Computed values

| compound | space group | system | method | atomic volume [A^3/atom] | measured |
|---|---|---|---|---|---|
| Li3Ni7TiO11 | P1 | - | r2SCAN | 8.8 | - |
| BaPdSc2Se4 | Cmcm | - | r2SCAN | 23.9 | - |
| As3Nb2P3Ta3V | C2 | +4.5% [001] uniaxial strain | PBEsol | 16.3 | - |
| Cs3LiTh3Te8 | R-3m | - | r²SCAN+rVV10 | 42.9 | - |
| La2Cu2GeSn | P-6m2 | - | HSE06 | 23.7 | - |
| RbOH·H2O | P21/c | - | r2SCAN | 11.5 | - |
| alpha-MoTe2 | - | - | r²SCAN+rVV10 | 25.8 | volume 24.96 Å³/atom (diffraction) |
| CrMg14NiO16 | P4/mmm | - | r²SCAN+U | 9.4 | - |
| CeNaSe2 | R-3m | - | PBEsol | 26.6 | - |
| MoPd14Cu | P4/mmm | - | r2SCAN | 14.7 | - |
| Ba2FeMoO6 | P4/mmm | - | PBEsol | 12.9 | Ba2FeMoO6 (Fm-3m): volume 13.13 Å³/atom (diffraction) |
| Xe | Im-3m | 1 GPa | HSE06+D3 | 55.4 | - |
| K2LiNaTe2 | P-4m2 | - | PBEsol | 31.9 | - |
| Br6IRb | P-1 | - | r2SCAN | 38.8 | - |
| Ga7In | I4/mmm | - | r²SCAN-L | 19.7 | - |
| Cl7CsNa2Sn2 | Imm2 | - | r²SCAN+rVV10 | 28.8 | - |
| Na4W5S20 | P1 | - | r²SCAN+rVV10 | 23.3 | - |
| AsFe2Sb3 | Pm | - | r2SCAN | 19.9 | - |
| Ce3PrPm2N6 | C2/m | - | r2SCAN | 16.6 | - |
| LaPbZr2 | Cmcm | - | PBEsol | 27.3 | - |
| PaO2 | Fm-3m | - | r2SCAN | 13.4 | volume 14.00 Å³/atom (diffraction) |
| Li2O8Ti3Zn | P2_13 | ε_biax = +0.8% in the (001) plane | PET-MAD-S 1.6 (machine-learned potential) | 10.4 | - |
| Ba2Br5 | Ibam | - | rev-vdW-DF2 | 33.3 | - |
| Ta5Ru | C2/m | +1.5% uniaxial strain along [010] | HSE06 | 17.2 | - |